Simulation summary

compound, space group, case, functional, remark, result, experimental value
sulvanite Cu3VS4, P-43m, -, r2SCAN-L, -, volume per atom 19.6 Å³ per atom, volume = 19.59 Å³/atom (diffraction)
La2MgPt4Sn3, P-4m2, -, r²SCAN, -, reflectivity for light of wavelength 450 nm 35 %; reflectivity for light of wavelength 550 nm 50 %; reflectivity for light of wavelength 633 nm 50 %; reflectivity for light of wavelength 650 nm 51 %, -
spinel MnCo2S4, -, -, HSE, -, calculated smallest valence-to-conduction band separation at the same k-point 2.30 eV, -
LaTi2Si2N, I4/mmm, on the lattice of LaRu2Si2N, HISS, -, calculated energy band gap 0.00 eV, -
Mg4Ga4PN3, I4mm, -, HSE, -, volume per atom 14.5 Å³ per atom, -
NpInCsBr6, P312, -, r2SCAN+rVV10, -, Np spin moment magnitude (with SOC) 2.86 μB, -
AuPt2Y2, P4/mbm, -, r²SCAN, -, compression modulus 114 GPa, -
Pt4LaSr, F-43m, -, r²SCAN, -, E_form -1.06 eV/atom, -
amorphous Zr67Al33 oxide, -, -, r2SCAN+rVV10, a learned potential made the glass; this method failed its lab check; its conductivities tend to be low, Allen-Feldman thermal conductivity at 600 K 1.26 W/m·K, -
amorphous HfO2, -, "O vacancy, mean over sites", HSE, this method failed its lab check; a learned potential made the glass, (-1/+2) charge transition level above the VBM 4.54 eV; (-1/+2) charge transition level below the CBM 1.08 eV, -
Ir0.5Rh0.5O2, P4_2/mnm, disordered solid solution, r²SCAN, -, average first-neighbour Ir–O interatomic distance 1.97 Å; average first-neighbour Rh–O interatomic distance 1.98 Å, -
Zn4TiHf, F-43m, -, r²SCAN, "metallic, and in good metals electrons carry most of the heat", Pugh's ductility index (B/G) 1.55; longitudinal speed of sound 5.06 km s⁻¹; speed of sound (transverse waves) 2.98 km s⁻¹; average sound velocity 3.31 km s⁻¹; Debye temperature θD 395 K; minimum lattice contribution to the thermal conductivity 0.99 W/m·K, -
La3Ge3Cl2, C2/m, -, r2SCAN+SOC, "The undoped crystal's own electrons and holes change the coefficient by 10 μV/K or more up to 10²¹ per cm³ at 300 K, up to 10²¹ at 600 K and up to 10²¹ at 900 K, and the second set's often at heavier doping and lower temperature too. Those values, of which some even have their sign reversed, hang on the overlap, and on giving electrons and holes the same relaxation time. r2SCAN can close a real gap. HSE06 gives these bands no gap", "Seebeck coefficient S (undoped, DOS scattering, 300 K) -9 μV/K; Seebeck coefficient S (undoped, DOS scattering, 600 K) -18 μV/K; Seebeck coefficient S (undoped, DOS scattering, 900 K) -23 μV/K", -
Sc4BiP3, P63/mmc, -, r²SCAN, -, bismuth electric field gradient (Vzz) -41.1 ×10²¹ V/m²; bismuth electric field gradient (EFG) asymmetry parameter 0.00; modulus of the bismuth nuclear quadrupole coupling e²Qq/h 419 MHz; highest Bi NQR frequency 69.9 MHz, -
Ru3Hf2Sc, P-3m1, -, r²SCAN, -, lightness in the CIE L*a*b* color space 75; CIELAB red-green coordinate a* 2; CIELAB b* 5; chroma C* 5, -
In2ZnAg2S5, Cm, -, r2SCAN+SOC, "The undoped crystal's own electrons and holes change the coefficient by 10 μV/K or more up to 10¹⁸ per cm³ at 600 K and up to 10¹⁹ at 900 K, and the second set's often at heavier doping and lower temperature too. Those values, of which some even have their sign reversed, hang on the gap, and on giving electrons and holes the same relaxation time. r2SCAN usually makes a gap too narrow. HSE06 gives these bands a gap of 1.25 eV", "thermopower S (undoped, T = 600 K) -337 μV/K; thermopower S (undoped, T = 900 K) -241 μV/K", -
"glassy In–Ga–Zn–O (14.3 at.% In, 14.3 at.% Ga, 14.3 at.% Zn and 57.1 at.% O)", -, "substitutional yttrium impurity at the indium site, mean over sites", r²SCAN, the same calculation in HSE06 failed its lab check; a learned potential made the glass, (0/+1) charge transition level above the VBM -0.14 eV, -
Ca12PdV7O32, P1, -, r²SCAN, -, density ρ 3.69 g/cm3; energy relative to competing phases 31 meV atom⁻¹; E_coh 5.83 eV/atom, -
Cd2Zn2SeTe3, C2, -, HSE, -, softest optical mode frequency at q = 0 (negative if unstable) 46.72 cm^-1, -
In2AuBaSi, I4mm, -, r²SCAN, -, interband ε2 at 0.5 eV 47; interband ε2 at 0.75 eV 16; interband ε2 at 1 eV 8.7; interband ε2 at 1.25 eV 14; interband ε2 at 1.5 eV 20; interband ε2 at 2 eV 27, -
Zn2(SeO3)F2, Pnma, -, r²SCAN, -, position of the strongest Raman peak 836 cm^-1; % of total integrated Raman intensity in the dominant peak 43; scattering efficiency of the strongest Raman line 220 ×10⁻⁹ per cm per sr; spectrally integrated Raman efficiency (all bands) 510 ×10⁻⁹ per cm per sr; average electronic contribution to the dielectric constant 3.22, -
Ir2Ni3BaO12(0001) surface, P-3, -, r²SCAN, -, surface ionization energy 6.33 eV, -
TiAsTe4, C2/m, -, r2SCAN+rVV10, -, Ti 3d PDOS at EF (states/eV/Ti atom) 0.48; As 4s PDOS at EF (states/eV/As atom) 0.097; As 4p PDOS at EF (states/eV/As atom) 0.10; Te 5s PDOS at EF (states/eV/Te atom) 0.008; Te 5p PDOS at EF (states/eV/Te atom) 0.47, -
Heusler GaNi2Ti, -, -, PET-OMAD-S (machine-learned potential), -, volume per atom 12.3 Å³ per atom, volume = 12.71 Å³/atom (diffraction)
ZnCu2La3, P4/mmm, -, r²SCAN, -, elastic constant C11 79.7 GPa; elastic constant C12 41.0 GPa; elastic constant C13 42.1 GPa; elastic constant C33 77.1 GPa; elastic constant C44 24.4 GPa; elastic constant C66 27.9 GPa, -
Ag4BaBr6, I-42m, -, r2SCAN+rVV10 shifted to the HSE06 gap, -, n(0) 1.97; ε_inf 3.88; n(589 nm) 2.03; birefringence Δn at long wavelengths 0.068; double refraction for 589 nm light 0.076; νd 20, -
V5Cr3, P4/mmm, "(110) surface, 6.1 Å film", r²SCAN, -, surface formation energy 3.06 J m-2, -
In2Mn2LaB, P4/mmm, on the lattice of LaRu2In2B, BEEF-vdW, -, density of states within about 0.2 eV of the Fermi energy 0.584 states/eV per atom; spin polarization near EF 31.95 %; largest local spin magnetic moment μ_spin 2.791 μB, -
PaMnCsSe4, P2_1/m, -, r2SCAN+rVV10, -, average spin moment ms per Mn site including the moments it induces 5 μB, -
α-Al2O3, R-3c, vacancy of O next to interstitial H, HSE, the atom fills the vacancy, "E_bind ((V_O-H_i)^• formed from V_O^× + H_i^•, positive if bound) 3.43 eV", -
In2AgLiS4, I-42m, -, r2SCAN+rVV10, -, density ρ 4.22 g/cm3; E_coh 3.62 eV/atom, -
CrGeO4, Cmmm, -, HSE, -, calculated energy band gap 1.74 eV, -